Simulation summary

r2SCAN+rVV10 predicts that USbS4 (space group P2/m) has an energy above the ground-state hull of 75 meV atom⁻¹, a cohesive energy per atom of 4.50 eV/atom, a mass per unit volume of 5.16 g/cc and a formation energy with SOC of -0.989 eV/atom. r2SCAN+rVV10 gives C₆H₁₈Cl₄MnN₂ (space group P2₁/c) an energy above the ground-state hull of 47 meV atom⁻¹, a cohesive energy per atom of 3.93 eV/atom and a mass per unit volume of 1.54 g/cc. r2SCAN predicts that YTeF (space group P4/nmm) has an energy above the ground-state hull of 98 meV atom⁻¹, a cohesive energy per atom of 5.26 eV/atom, a mass per unit volume of 5.64 g/cc and a formation energy with SOC of -2.834 eV/atom. r2SCAN+rVV10 predicts that C₁₀H₁₅Cl₂N₃Zn (space group P1̄) has an energy above the ground-state hull of 172 meV atom⁻¹, a cohesive energy per atom of 4.43 eV/atom and a mass per unit volume of 1.71 g/cc. r2SCAN+rVV10 predicts that ZnTe (zinc telluride) (space group Pmmn) has an energy above the ground-state hull of 108 meV atom⁻¹, a cohesive energy per atom of 2.52 eV/atom, a mass per unit volume of 5.35 g/cc and a formation energy with SOC of -0.417 eV/atom. As measured, ZnTe (F-43m) has a formation enthalpy of -0.6177 eV/atom (experimental value from handbooks). As measured, ZnTe (ZnS type, F-43m) has a cohesive energy of 109 kcal/mol, or 2.36 eV per atom (atomization enthalpy at 298 K, thermochemical cycle). As measured, ZnTe (zincblende, F-43m) has a density of 5.6 g/cm³ (300 K). r2SCAN gives LiMgAl₃H₁₂ (lithium magnesium alanate) (space group P2₁/c) an energy above the ground-state hull of 39 meV atom⁻¹, a cohesive energy per atom of 2.60 eV/atom and a mass per unit volume of 0.99 g/cc. r2SCAN predicts that NdMo₂SbO₉ (space group C2/c) (remark: 4f levels left out) has an energy above the ground-state hull of 0.0 meV atom⁻¹, a mass per unit volume of 4.64 g/cc and a formation energy with SOC of -2.370 eV/atom. r2SCAN gives CaMgNp2O8 (space group Cmmm) an energy above the ground-state hull of 26 meV atom⁻¹, a cohesive energy per atom of 6.05 eV/atom, a mass per unit volume of 6.87 g/cc and a formation energy with SOC of -3.160 eV/atom.